{"formula": "Zr2Pt3Au3", "sg": "R32", "xc": "r²SCAN", "convex hull distance ΔE_hull [meV per atom]": 60, "cohesive energy Ec [eV per atom]": 5.62, "DOS(EF) [per eV per atom]": 0.41, "unenhanced Sommerfeld coefficient γ [mJ/(mol K²)]": 7.84, "density ρ [g cm⁻³]": 15.96, "formation enthalpy with spin-orbit coupling [eV per atom]": -0.775}
{"formula": "La4AgO7", "sg": "C2/m", "xc": "r²SCAN", "convex hull distance ΔE_hull [meV per atom]": 12, "cohesive energy Ec [eV per atom]": 6.32, "DOS(EF) [per eV per atom]": 0.05, "unenhanced Sommerfeld coefficient γ [mJ/(mol K²)]": 1.4, "density ρ [g cm⁻³]": 6.80}
{"formula": "Ba3Pd4As4", "sg": "C2/m", "xc": "r²SCAN", "convex hull distance ΔE_hull [meV per atom]": 14, "cohesive energy Ec [eV per atom]": 4.05, "DOS(EF) [per eV per atom]": 0.48, "unenhanced Sommerfeld coefficient γ [mJ/(mol K²)]": 12.4, "density ρ [g cm⁻³]": 7.26}
{"formula": "Hf3Pd2Al3", "sg": "P-62m", "case": "-1% uniaxial strain along [1-100]", "xc": "PBEsol+DMFT", "linear specific heat coefficient γ [mJ/(mol K²)]": 11.424}
{"formula": "melt-quenched amorphous Si5C95 (ρ = 2.289 g/cm³)", "xc": "r2SCAN+rVV10", "remark": "a learned potential made the glass", "vibrational entropy at 300 K [k_B per atom]": 0.783, "zero-point energy per atom [meV per atom]": 157}
{"formula": "TaMoW2", "sg": "Fm-3m", "xc": "PBEsol+DMFT", "linear specific heat coefficient γ [mJ/(mol K²)]": 4.400}
{"formula": "Cu3SnSeS3", "sg": "Cm", "xc": "r²SCAN", "convex hull distance ΔE_hull [meV per atom]": 3, "cohesive energy Ec [eV per atom]": 3.70, "DOS(EF) [per eV per atom]": 0.50, "unenhanced Sommerfeld coefficient γ [mJ/(mol K²)]": 9.36, "density ρ [g cm⁻³]": 5.04, "formation enthalpy with spin-orbit coupling [eV per atom]": -0.408}
{"formula": "Cu3Au-type LiAu3", "xc": "r²SCAN", "convex hull distance ΔE_hull [meV per atom]": 0.0, "cohesive energy Ec [eV per atom]": 3.33, "DOS(EF) [per eV per atom]": 0.29, "unenhanced Sommerfeld coefficient γ [mJ/(mol K²)]": 2.76, "density ρ [g cm⁻³]": 15.23, "formation enthalpy with spin-orbit coupling [eV per atom]": -0.376}
{"formula": "Nb2FeNi9", "sg": "P4/mmm", "xc": "r²SCAN", "convex hull distance ΔE_hull [meV per atom]": 78, "cohesive energy Ec [eV per atom]": 5.10, "DOS(EF) [per eV per atom]": 0.85, "unenhanced Sommerfeld coefficient γ [mJ/(mol K²)]": 24.1, "density ρ [g cm⁻³]": 9.12}
{"formula": "Ca2Rh3As", "sg": "R-3m", "xc": "PBEsol+DMFT", "linear specific heat coefficient γ [mJ/(mol K²)]": 8.316}
{"formula": "Y2RuPt3Al4", "sg": "P-4m2", "xc": "r²SCAN", "convex hull distance ΔE_hull [meV per atom]": 53, "cohesive energy Ec [eV per atom]": 5.69, "DOS(EF) [per eV per atom]": 0.49, "unenhanced Sommerfeld coefficient γ [mJ/(mol K²)]": 11.5, "density ρ [g cm⁻³]": 8.89, "formation enthalpy with spin-orbit coupling [eV per atom]": -1.087}
{"formula": "TaMnRuGa", "sg": "F-43m", "xc": "r²SCAN", "convex hull distance ΔE_hull [meV per atom]": 110, "cohesive energy Ec [eV per atom]": 5.41, "DOS(EF) [per eV per atom]": 0.49, "unenhanced Sommerfeld coefficient γ [mJ/(mol K²)]": 4.64, "density ρ [g cm⁻³]": 11.56, "formation enthalpy with spin-orbit coupling [eV per atom]": -0.330}
{"formula": "1T-cobalt diselenide", "case": "double counting: fixed, bands: r2scan, kelvin: 600", "xc": "r2SCAN+DMFT at 600 K with a fixed double counting, paramagnetic", "DMFT gap in the paramagnetic phase [eV]": 0.0, "DMFT mass enhancement 1/Z": 1.12, "DMFT Sommerfeld coefficient Cel/T per formula unit [mJ/(mol K²)]": 4.1, "largest screened local moment along one axis from paramagnetic DMFT [μ_B]": 0.07, "maximum instantaneous local moment along a single axis (DMFT) [μ_B]": 1.32, "experiment": "CoSe2 (Pa-3): band gap 0 eV (a metal, no gap); CoSe2 (phase not stated): Sommerfeld coefficient 18 mJ/(mol K²) (single crystal)"}
{"formula": "TaNi", "sg": "P4/nmm", "case": "(001) plane strained biaxially by +1.5%", "xc": "PBEsol+DMFT", "linear specific heat coefficient γ [mJ/(mol K²)]": 2.878}
{"formula": "TiMoVO6", "sg": "P42nm", "xc": "PBEsol+DMFT", "linear specific heat coefficient γ [mJ/(mol K²)]": 30.078}
{"formula": "FeCo3", "sg": "P4/mmm", "xc": "r²SCAN", "equilibrium volume at 300 K [Å³/atom]": 11.28, "mass density at 300 K [g cm⁻³]": 8.56, "static bulk modulus [GPa]": 203, "incompressibility at 0 K [GPa]": 199, "incompressibility at 300 K [GPa]": 195, "heat capacity at constant pressure (T = 300 K) [J/(mol K)]": 93.6}
{"formula": "Mo15Se19", "sg": "R-3c", "xc": "r²SCAN", "convex hull distance ΔE_hull [meV per atom]": 49, "cohesive energy Ec [eV per atom]": 4.48, "DOS(EF) [per eV per atom]": 0.49, "unenhanced Sommerfeld coefficient γ [mJ/(mol K²)]": 39.4, "density ρ [g cm⁻³]": 6.14}
{"formula": "NbAlCo2", "sg": "I-4m2", "xc": "PBEsol+DMFT", "linear specific heat coefficient γ [mJ/(mol K²)]": 13.496}
{"formula": "Pt4Ni3Pd3Cu2", "sg": "I4/mmm", "xc": "PBEsol+DMFT", "linear specific heat coefficient γ [mJ/(mol K²)]": 62.63}
{"formula": "AlB2-type chromium diboride (CrB2)", "case": "(10-11) surface plane, film thickness 3.9 Å", "xc": "PBEsol+DMFT", "linear specific heat coefficient γ [mJ/(mol K²)]": 18.597}
{"formula": "SrY2S4", "sg": "Pnma", "xc": "r²SCAN", "Cv (T = 50 K) [J/(mol K)]": 42.7, "Cv (T = 100 K) [J/(mol K)]": 101.5, "Cv (T = 200 K) [J/(mol K)]": 148.4, "Cv (T = 298 K) [J/(mol K)]": 161.7, "Cv (T = 600 K) [J/(mol K)]": 171.5, "Cv (T = 1000 K) [J/(mol K)]": 173.6}
{"formula": "ScNiGa2", "sg": "Cmcm", "xc": "r²SCAN", "Cv (T = 50 K) [J/(mol K)]": 22.0, "Cv (T = 100 K) [J/(mol K)]": 59.6, "Cv (T = 200 K) [J/(mol K)]": 86.4, "Cv (T = 298 K) [J/(mol K)]": 93.2, "Cv (T = 600 K) [J/(mol K)]": 98.0, "Cv (T = 1000 K) [J/(mol K)]": 99.2}
{"formula": "PdNi5Te6Se2", "sg": "R3m", "case": "(0001) plane strained biaxially by -1%", "xc": "PBEsol+DMFT", "linear specific heat coefficient γ [mJ/(mol K²)]": 29.05}
{"formula": "Ba3P", "sg": "R-3m", "xc": "r2SCAN+rVV10", "convex hull distance ΔE_hull [meV per atom]": 41, "cohesive energy Ec [eV per atom]": 3.31, "DOS(EF) [per eV per atom]": 0.18, "unenhanced Sommerfeld coefficient γ [mJ/(mol K²)]": 1.68, "density ρ [g cm⁻³]": 3.41}